Calculated properties

Crystal  Symmetry  System  Functional  Remark  Calculated bandgap [eV]  experiment
Cu2HgSeSiTe3  Cm, no. 8  +3% (100) biaxial strain, out-of-plane dimension fixed  DFT-r2SCAN  doubtful: the gap is so narrow that the bands may be crossed or inverted  0.1  -
Cu6HfO8  Fm-3m, no. 225  -  r²SCAN+U  -  1.1  -
scandium oxysulphide (Sc2O2S)  P-3m1, no. 164  -  an optimally tuned hybrid  -  3.7  -
Sr4Ti5Si4O22  C2/m  -  GW (G₀W₀@r²SCAN)  -  4.5  -
AtCs2NiO6  C2/m, no. 12  -  DFT-HSE06  -  2.8  -
uranyl tellurite (UTeO5)  Pbcm, no. 57  -  DFT-HSE06  -  4.0  -
GeO4Ra2  I4/mmm, no. 139  (100) facet, 10.1 Å thick film  HISS  -  2.8  -
La3N2S  P-3m1  -  HSE12s  -  0.0  -
NH4OCN  P4/nmm, no. 129  -  DFT-HSE06  -  6.3  -
ordered CuGa0.5Al0.5O2  P-3m1, no. 164  +1.6% equibiaxial strain in (0001)  DFT-PBEsol  -  1.3  unstrained CuGa0.5Al0.5O2 (alloy, R-3m): band gap 2.84 eV (optical absorption)
Cu3O12Os4  C2/m, no. 12  -  r²SCAN+U  -  0.4  -
AgAl3As2Te2  P-4m2  -  DFT-HSE06  -  1.6  -
CdCuLa2  Amm2, no. 38  -  DFT-HSE06  -  0.0  -
CCo2Sc2Si2  C2/m, no. 12  -  DFT-HSE06  -  0.0  -
Al2Au2CuTi2Zn  P-4m2, no. 115  fixed Sc2Au2CuZnAl2 cell  HSE12  -  0.0  -
iron(II) diphosphate (Fe2P2O7)  C2/m, no. 12  -  DFT-HSE06  doubtful: this method may have relaxed the cell to another structure than the given one  1.3  -
Ag8Au2InSb  C2/m, no. 12  at p = 5 GPa  DFT-HSE06  -  0.0  -
germanium disulphide (GeS2)  P42/nmc, no. 137  at p = 1 GPa  r²SCAN50  -  5.1  GeS2 (amorphous, glass) at ambient pressure: optical gap 3.2 eV (approximate)
VRh  P4/mmm  (110) surface, 21.0 Å film  DFT-PBEsol  -  0.0  -
CuNi2TeO6  P1  -  DFT-HSE06  -  3.0  -
C16H40As2N2Se6  P-1, no. 2  -  DFT-HSE06  -  3.0  -
K2NaInCl6  P21/c  -  DFT-HSE06  -  5.1  -
NiMoO4·H2O  C2/c, no. 15  -  DFT-HSE06  -  4.3  -
CsGeO5Pa  C2/c, no. 15  -  DFT-HSE06  -  5.0  -
Nd6CdSi2S14  P3  -  DFT-HSE06  4f levels left out  2.7  -
GdV0.875Ga0.125O3  Pnma, no. 62  substitutionally disordered alloy  DFT-HSE06  -  2.3  -
Dy4Ni10Ga21  C2/m  -  DFT-r2SCAN  4f levels left out  0.0  -
HfTiP  P-62m  -  DFT-HSE06  -  0.0  -
CrFe4Ni  F-43m, no. 216  -  DFT-r2SCAN  -  0.0  -
Au31S16Tl  R-3m, no. 166  -  B3LYP  -  2.7  -
Ga2GeY2  C2/m, no. 12  -  DFT-r2SCAN  -  0.0  -
ordered Ga0.75Al0.25Sb  Pm, no. 6  -  DFT (LDA)  doubtful: the gap is so narrow that the bands may be crossed or inverted  0.0  -